Computed values

CsLiCl<sub>2</sub> (No. 129)
functional: r2SCAN+rVV10
rate of change of the top mode's frequency with pressure: 14.4 cm-1/GPa
γ<sub>i</sub> of the highest-frequency mode: 0.82
γ<sub>min</sub> for phonon modes with ω ≥ 50 cm-1: 0.52
K<sub>0</sub>: 22 GPa

Sn<sub>3</sub>GeTe<sub>4</sub> (No. 160)
functional: r2SCAN+rVV10
rate of change of the top mode's frequency with pressure: -6.1 cm-1/GPa
γ<sub>i</sub> of the highest-frequency mode: -1.60
γ<sub>min</sub> for phonon modes with ω ≥ 50 cm-1: -1.6
K<sub>0</sub>: 36 GPa

gamma-In2Se3 (P61)
functional: r2SCAN+rVV10
rate of change of the top mode's frequency with pressure: 3.4 cm-1/GPa
γ<sub>i</sub> of the highest-frequency mode: 0.41
γ<sub>min</sub> for phonon modes with ω ≥ 50 cm-1: -0.2
K<sub>0</sub>: 27 GPa
lab value: bulk modulus 28.2 GPa (powder, synchrotron X-ray diffraction to 3 GPa)

triclinic CaGe<sub>2</sub>O<sub>5</sub>
functional: r²SCAN
rate of change of the top mode's frequency with pressure: 6.3 cm-1/GPa
γ<sub>i</sub> of the highest-frequency mode: 0.91
K<sub>0</sub>: 125 GPa

ZnAs2O4 (P21/c)
functional: r2SCAN+rVV10
rate of change of the top mode's frequency with pressure: 7.5 cm-1/GPa
γ<sub>i</sub> of the highest-frequency mode: 0.36
γ<sub>min</sub> for phonon modes with ω ≥ 50 cm-1: -0.9
K<sub>0</sub>: 39 GPa

Ag<sub>2</sub>InBSe<sub>4</sub> (No. 82)
functional: r²SCAN
rate of change of the top mode's frequency with pressure: 10.7 cm-1/GPa
γ<sub>i</sub> of the highest-frequency mode: 1.25
γ<sub>min</sub> for phonon modes with ω ≥ 50 cm-1: 0.7
K<sub>0</sub>: 62 GPa

Ag<sub>2</sub>Ta<sub>4</sub>O<sub>11</sub> (No. 167)
functional: r²SCAN
rate of change of the top mode's frequency with pressure: 5.2 cm-1/GPa
γ<sub>i</sub> of the highest-frequency mode: 1.11
γ<sub>min</sub> for phonon modes with ω ≥ 50 cm-1: -2.8
K<sub>0</sub>: 187 GPa

CuZr2S4 (Fd-3m)
functional: r²SCAN
rate of change of the top mode's frequency with pressure: 6.8 cm-1/GPa
γ<sub>i</sub> of the highest-frequency mode: 1.72
γ<sub>min</sub> for phonon modes with ω ≥ 50 cm-1: -0.2
K<sub>0</sub>: 95 GPa